First-principles data

r2SCANh run on PtSe2 (space group P-3m1) finished: theoretical least direct gap = 1.39 eV
rev-vdW-DF2 run on Se3Te2 (space group Cc), biaxial ε∥ = +3.6%, (001) plane finished: theoretical band gap = 0.80 eV; vs lab value: Te0.4Se0.6 (alloy, P3121): band gap = 1.25 eV (film, transmittance and reflectance)
r2SCAN meta-GGA run on SrMg5In6 (space group Cmmm) finished: states at the Fermi level = 0.42 per eV per atom
HSE06 hybrid DFT run on BaSrHfS4 (space group Cmmm) (remark: doubtful) finished: hole mass (harmonic mean over directions) = 0.813 m_e